r2SCAN gives RhZn₅ (Immm, No. 71) an average volume per atom of 13.6 Å³/atom.
MS2 predicts that C14 CaMg₂ has an average volume per atom of 28.1 Å³/atom. When CaMg2 (P63/mmc) is measured, the volume is 28.62 Å³/atom (diffraction).
HSEsol predicts that TiMnRhPb (F-43m, No. 216) has an average volume per atom of 14.9 Å³/atom.
SevenNet-0 (machine-learned potential) gives Co₂NiCu₃Sn₂ (Pm, No. 6) (uniaxial strain ∥ [001]: +0.5%) an average volume per atom of 13.5 Å³/atom.
r2SCAN gives PdPt₄S₈ (R-3m, No. 166) an average volume per atom of 19.6 Å³/atom.
r2SCAN gives BaNiHfS₃ (Cmcm, No. 63) an average volume per atom of 20.4 Å³/atom.
MS-B86bl predicts that ZrTiNi₄Si₄ (Cmmm, No. 65) has an average volume per atom of 13.2 Å³/atom.
r2SCAN gives CeRh2Si2 (I4/mmm) an average volume per atom of 16.9 Å³/atom.
r2SCANh predicts that PbZn₄Ti₅O₁₆ (Cm, No. 8) has an average volume per atom of 11.2 Å³/atom.
r2SCAN gives Zn₂Hg₃Te₅ (I-4m2, No. 119) an average volume per atom of 32.6 Å³/atom.
r2SCAN gives copper germanium sulfide (P31m, No. 157) an average volume per atom of 18.5 Å³/atom.
LDA predicts that carbon dioxide (R-3c, No. 167) (pressure: 3 GPa) has an average volume per atom of 10.7 Å³/atom. In experiments on CO2 (Pa-3) at ambient pressure, the volume is 14.82 Å³/atom (150 K, diffraction).
BEEF-vdW predicts that Sr3Al2As3P (C2) has an average volume per atom of 27.1 Å³/atom.
r2SCAN+rVV10 predicts that La₂Zn₃P₄ (Pmn2₁, No. 31) has an average volume per atom of 20.5 Å³/atom.
MS2 gives Pt₂B (P6₃/mmc, No. 194) an average volume per atom of 12.5 Å³/atom.
r2SCAN predicts that Ba₃NpZr₂O₉ (P-3m1, No. 164) has an average volume per atom of 15.7 Å³/atom.
r2SCAN gives SrAuZn₂Ge (I4mm, No. 107) an average volume per atom of 20.5 Å³/atom.
r2SCAN+rVV10 gives CmTc₂O₈ (P-3m1, No. 164) an average volume per atom of 15.2 Å³/atom.
r2SCAN+rVV10 predicts that Na₂Sr₃Br₈ (C2/m, No. 12) has an average volume per atom of 35.0 Å³/atom.
r2SCAN predicts that CsYSeTe (R3m, No. 160) has an average volume per atom of 36.2 Å³/atom.
MACE-MPA-0 (machine-learned potential) gives pyrochlore Lu₂V₂O₇ (Fd-3m, No. 227) (uniaxial strain ∥ [110]: -2.4%) an average volume per atom of 11.2 Å³/atom.
PET-MAD-S 1.6 (machine-learned potential) predicts that BaSrHg₂Sb₂ (P-3m1, No. 164) has an average volume per atom of 32.0 Å³/atom.
r2SCAN+U+rVV10 gives TlCuPdCl₅ (C2/c, No. 15) an average volume per atom of 24.3 Å³/atom.
r2SCAN+rVV10 predicts that Bi₂In₂Te₅ (P-3m1, No. 164) has an average volume per atom of 32.5 Å³/atom.